Compound & Symmetry & System & Theory & Remark & Result & measured \\
\hline
Pt$_4$CuGaGe & P4/mmm & - & r2SCAN meta-GGA & - & ρ 15.52 g/cc; energy above the convex hull of competing phases -1 meV per atom; atomisation energy per atom 5.24 eV per atom; D(E$_F$) 0.24 per eV per atom & - \\
Heusler LuNi2Sn & Fm-3m & - & DFT (PBEsol) & - & bulk modulus B 134 GPa & - \\
Co$_3$Rh & P6$_3$/mmc & - & r2SCAN meta-GGA & - & magnetic moment per atom 1.61 μ_B/atom & - \\
zinc selenide (ZnSe) & Fm$\bar{3}$m & - & DFT (PBEsol) & doubtful & D(E) averaged from about 0.2 eV below to about 0.2 eV above E$_F$ 0.284 states/eV per atom & - \\
Ga$_2$AlP$_3$ & I$\bar{4}$m2 & - & DFT (PBEsol) & - & lowest zone-centre optic mode frequency (negative when imaginary) 95.57 cm⁻¹; directionally averaged lattice thermal conductivity κ$_L$ at room temperature 45.11 W/(m·K); κ$_L$ (⊥ c, 300 K) 49.26 W/(m·K); κ$_l$,avg (300 K, no isotope scattering) 46.31 W/(m·K) & - \\
Re & Fm-3m & - & DFT-LDA & - & D(E) averaged from about 0.2 eV below to about 0.2 eV above E$_F$ 0.841 states/eV per atom; average band velocity magnitude at E$_F$ 7.562 10⁵ m/s & - \\
Al$_3$BC & P6$_3$/mmc & - & r2SCAN meta-GGA & - & shear modulus G 141 GPa; Young's modulus 324 GPa & - \\
KNiCoSe2 & C222 & double counting: fixed, kelvin: 600 & PBEsol+DMFT at 600 K with a fixed double counting, paramagnetic & - & DMFT bandgap E$_g$ in the PM phase 0.0 eV; DFT+DMFT mass enhancement factor 3.1; γ$_{DMFT}$ per f.u. 53.3 mJ/(mol K²); largest long-lived local moment along one axis in paramagnetic DMFT 1.5 μB; largest instantaneous local magnetic moment along one axis from DMFT 1.90 μB & - \\
Al$_3$P$_2$As & P3m1 & - & DFT-LDA & - & lowest zone-centre optic mode frequency (negative when imaginary) 75.98 cm⁻¹ & - \\
Ga$_9$Al$_7$O$_{24}$ & R3 & - & r2SCAN meta-GGA & - & ρ 5.47 g/cc; energy above the convex hull of competing phases 17 meV per atom; atomisation energy per atom 5.58 eV per atom & - \\
Zr$_2$NBr$_2$ & P$\bar{3}$m1 & - & r²SCAN+rVV10 & - & ρ 6.04 g/cc; energy above the convex hull of competing phases 18 meV per atom; atomisation energy per atom 5.64 eV per atom; D(E$_F$) 0.27 per eV per atom & - \\
Rb$_2$Ba$_2$Bi$_3$ & I2$_1$3 & - & r2SCAN meta-GGA & - & ρ 5.55 g/cc; energy above the convex hull of competing phases 180 meV per atom; atomisation energy per atom 2.44 eV per atom; D(E$_F$) 0.33 per eV per atom & - \\
SrAg & P4/mmm & - & DFT (PBEsol) & - & bulk modulus B 33 GPa & - \\
LiZn$_2$BO$_4$ & I$\bar{4}$2m & - & GW (G₀W₀@r²SCAN) & - & theoretical VBM–CBM gap 5.69 eV & - \\
α-RuP4 & P21/c & - & r2SCAN meta-GGA & - & ρ 4.82 g/cc; energy above the convex hull of competing phases 17 meV per atom; atomisation energy per atom 4.48 eV per atom & density = 4.86 g/cm³ (r (CdP4 type), 298 K, X-ray density) \\
Li$_4$Pd$_2$PbSi & P$\bar{4}$m2 & - & r2SCAN meta-GGA & - & formation enthalpy -0.50 eV per atom & - \\
NbRh3 & Pm-3m & - & DFT (PBEsol) & - & D(E) averaged from about 0.2 eV below to about 0.2 eV above E$_F$ 0.550 states/eV per atom; average band velocity magnitude at E$_F$ 5.360 10⁵ m/s; G$_{VRH}$ 165.5 GPa; Hill Young's modulus E$_H$ 415.7 GPa; C11 447.1 GPa; C12 202.6 GPa & - \\
U$_2$RuC$_2$ & I4/mmm & - & r2SCAN meta-GGA & - & ρ 13.41 g/cc; atomisation energy per atom 6.82 eV per atom; D(E$_F$) 0.519 per eV per atom & - \\
RbNi$_2$Si$_2$ & I4/mmm & - & DFT (PBEsol) & - & ρ 4.28 g/cc; D(E$_F$) 0.52 per eV per atom & - \\
B$_2$NP & P$\bar{4}$m2 & - & r2SCAN meta-GGA & - & unit cell dimension a 2.904 angstrom; c-axis lattice parameter 8.164 angstrom; ρ 3.213 g/cc; mean NN distance 1.751 angstrom; minimum distance from B to its nearest neighbors 1.675 angstrom; longest B–neighbour distance in the first coordination sphere 1.888 angstrom & - \\
PbFCl-type barium hydride chloride & - & - & r2SCAN meta-GGA & - & theoretical smallest direct gap 3.79 eV & - \\
rock-salt CsF & Fm-3m & - & GW (G₀W₀@PBE) & - & theoretical minimum direct band gap 8.568 eV & - \\
iridium oxide (IrO$_2$) & Pa$\bar{3}$ & - & DFT (PBE) & - & ρ 12.51 g/cc; energy above the convex hull of competing phases 100 meV per atom; atomisation energy per atom 5.22 eV per atom; D(E$_F$) 0.91 per eV per atom & IrO2 (P42/mnm): density = 11.7 g/cm³; IrO2 (tetragonal, P42/mnm): cohesive energy = 4.6736 eV per atom (0 K) \\
VReCo$_2$B$_2$ & Pmn2$_1$ & - & r2SCAN meta-GGA & - & formation enthalpy -0.44 eV per atom & - \\
Co$_3$NiB$_2$ & Fmm2 & - & DFT (PBE) & - & magnetic moment per atom 0.45 μ_B/atom & - \\
silicon-II & - & - & DFT (PBEsol) & - & polycrystalline P-wave velocity 7.692 km s⁻¹; v$_t$ (polycrystal) 4.048 km s⁻¹; elastic-constant Debye temperature T$_D$ 546.0 K & Si (Fd-3m): longitudinal speed of sound = 8.43 km/s (approximate), transverse speed of sound = 5.84 km/s (approximate); Si (phase not stated): Debye temperature = 658 K (1 to 100 K, calorimetric) \\
LaBeSi & I4$_1$md & - & r2SCAN meta-GGA & - & maximum local magnetic moment 0.16 μB; J$_s$ 0.13 T; abs((N_↑ − N_↓)/(N_↑ + N_↓)) at E$_F$ 42 % & - \\
WS$_2$ co-doped with 10^18 cm⁻³ As and 10^19.3 cm⁻³ Cl and grown at 650 °C with an anion share of 0.3 & - & - & r²SCAN & in holes, at the solubility limit & log₁₀(doping limit/cm⁻³) 0.6634 & - \\
zinc oxide (ZnO) & - & - & WC & - & mean atomic volume 11.9 Å^3/atom & volume = 11.90 Å³/atom (293 K, diffraction) \\
rhombohedral double perovskite lead scandium tantalate & - & - & r2SCAN meta-GGA & - & low-frequency dielectric constant 99.6 & PbSc0.5Ta0.5O3 (alloy): static permittivity = 2000 (ceramic, 313 K, at 1 kHz, under 4 V/um bias) \\
Hf3InN & Cmcm & - & r²SCAN+rVV10, from the optical spectrum & - & free-carrier plasma frequency ω$_p$ 3.84 eV & - \\
CsRbSeO$_3$ & P$\bar{3}$m1 & - & HSE06 hybrid DFT & - & theoretical VBM–CBM gap 5.56 eV & - \\